Calculations on monoclinic CsAgWS4 (space group P21/m) with r2SCAN+rVV10 yield a computed least direct gap of 1.91 eV and a computed band gap with spin-orbit coupling of 1.84 eV.

With r2SCAN+U, we obtain for tetragonal Li6FeO4 (space group P42/nmc) a computed least direct gap of 2.67 eV.

Calculations on triclinic GaTeSe2 (space group P1) with r2SCAN+rVV10 yield a computed least direct gap of 1.03 eV and a computed band gap with spin-orbit coupling of 0.86 eV.

With HSE06, we obtain for orthorhombic Rb2Ag2HfSe4 (space group C222) a computed least direct gap of 3.01 eV, a computed band gap with spin-orbit coupling of 2.55 eV and a computed least direct gap with spin-orbit coupling of 2.99 eV.

With HSE06, we obtain for YRuO3 (space group Pnma) a computed least direct gap of 1.83 eV. Experimentally, YRuO3 (Pnma) has a band gap of 0.07 eV (temperature dependence of resistivity).

Calculations on rhombohedral AcOF (space group R-3m) with HSE06 yield a computed least direct gap of 5.87 eV, a computed band gap with spin-orbit coupling of 5.27 eV and a computed least direct gap with spin-orbit coupling of 5.81 eV.

With HSE06, we obtain for RbCaCeBr6 (space group P-31c) a computed least direct gap of 4.82 eV.

Calculations on monoclinic RbCu2F7 (space group C2/c) with r²SCAN yield a computed least direct gap of 1.06 eV.

Calculations on orthorhombic Rb2FeTe2 (space group Ibam) with r2SCAN+rVV10 yield a computed least direct gap of 1.10 eV and a computed band gap with spin-orbit coupling of 1.11 eV.

With r²SCAN, we obtain for cubic NaBa2NpO6 (space group Fm-3m) a computed least direct gap of 1.35 eV and a computed band gap with spin-orbit coupling of 1.00 eV.

With HSE06, we obtain for orthorhombic Cs2PtTe2 (space group Immm) a computed least direct gap of 2.34 eV, a computed band gap with spin-orbit coupling of 1.75 eV and a computed least direct gap with spin-orbit coupling of 2.30 eV.

With HSE06+D3, we obtain for Sm4GaSbS9 (space group Aea2) (remark: 4f levels left out) a computed least direct gap of 3.09 eV. When it is measured, the band gap is 2.23 eV (orthorhombic).

With HSE06, we obtain for scheelite-type ScVO4 (space group I41/a) a computed least direct gap of 3.98 eV. As measured, ScVO4 (I41/amd) has an optical gap of 3.49 eV (77 K, lowest band of the luminescence excitation spectrum).

Calculations on monoclinic Li(H2SeO3)(HSeO3) (space group Pc) (single point on the r2SCAN geometry) with HSE06 with spin-orbit coupling yield a computed least direct gap of 5.94 eV. Measurements on it find an optical gap of 4.9 eV (single crystal, 298 K, approximate value, optical absorption edge).

With r2SCAN+rVV10, we obtain for tetragonal Ba2Sr2Bi2S (space group I4/mmm) a computed least direct gap of 0.96 eV and a computed band gap with spin-orbit coupling of 0.44 eV.

With HSE06, we obtain for monoclinic ordered CuAlSe0.5S1.5 (space group C2) a computed least direct gap of 2.86 eV and a computed band gap with spin-orbit coupling of 2.86 eV.

Calculations on monoclinic C7H4N4S (space group P21/c) with HSE06 yield a computed least direct gap of 3.69 eV and a computed band gap with spin-orbit coupling of 3.65 eV.

Calculations on Sb2(SO4)3 (space group R-3) with r²SCAN yield a computed least direct gap of 4.92 eV and a computed band gap with spin-orbit coupling of 4.78 eV.

With HSE06, we obtain for monoclinic MnAl2I2Cl6 (space group C2/m) a computed least direct gap of 4.73 eV and a computed band gap with spin-orbit coupling of 4.57 eV.

With HSE06, we obtain for orthorhombic Sc2Te3 (space group Immm) a computed least direct gap of 1.34 eV, a computed band gap with spin-orbit coupling of 0.29 eV and a computed least direct gap with spin-orbit coupling of 1.04 eV.

With HSE06, we obtain for CsPb2I5 (space group I4/mcm) a computed least direct gap of 2.73 eV.

Calculations on zircon-type YVO4 (single point on the r2SCAN geometry) with DD-RSH-CAM with spin-orbit coupling yield a computed least direct gap of 6.11 eV. Measurements on it find an optical gap of 3.7 eV (powder, 295 K, inflection point of the photoluminescence excitation edge).

Calculations on monoclinic PbAlO(AsO4) (space group C2/c) with HSE06 yield a computed least direct gap of 4.75 eV, a computed band gap with spin-orbit coupling of 4.34 eV and a computed least direct gap with spin-orbit coupling of 4.53 eV.

Calculations on monoclinic KGe(CO3)(PO4) (space group P21) with HSE06 yield a computed least direct gap of 6.32 eV and a computed band gap with spin-orbit coupling of 6.29 eV.

With HSE06, we obtain for Rb2PtI4 (space group I4/mmm) a computed least direct gap of 2.50 eV, a computed band gap with spin-orbit coupling of 2.28 eV and a computed least direct gap with spin-orbit coupling of 2.30 eV.

With HSE06, we obtain for Cs3RbCd2Cl8 (space group P-3m1) a computed least direct gap of 5.52 eV and a computed band gap with spin-orbit coupling of 5.48 eV.

With GW (G0W0 from r2SCAN), we obtain for CdGaSbTe (space group R3m) a computed least direct gap of 0.73 eV, a quasiparticle weight at valence top of 0.74, a quasiparticle weight at conduction bottom of 0.75, a computed band gap with spin-orbit coupling of 0.49 eV and a computed least direct gap with spin-orbit coupling of 0.49 eV.

Calculations on NaPbIF2 (space group Cmcm) with r²SCAN yield a computed least direct gap of 3.59 eV and a computed band gap with spin-orbit coupling of 2.75 eV.

With HSE06, we obtain for LiDyO2 (space group Pnma) (remark: 4f levels left out) a computed least direct gap of 6.31 eV.

With r²SCAN, we obtain for monoclinic BiRuO4 (space group P21/c) a computed least direct gap of 0.69 eV.

Calculations on triclinic C20H15N3O2 (space group P-1) with HSE06 yield a computed least direct gap of 3.27 eV and a computed band gap with spin-orbit coupling of 3.26 eV.

Calculations on monoclinic LaMoO4Cl (space group C2/m) with HSE06 yield a computed least direct gap of 4.50 eV and a computed band gap with spin-orbit coupling of 4.13 eV.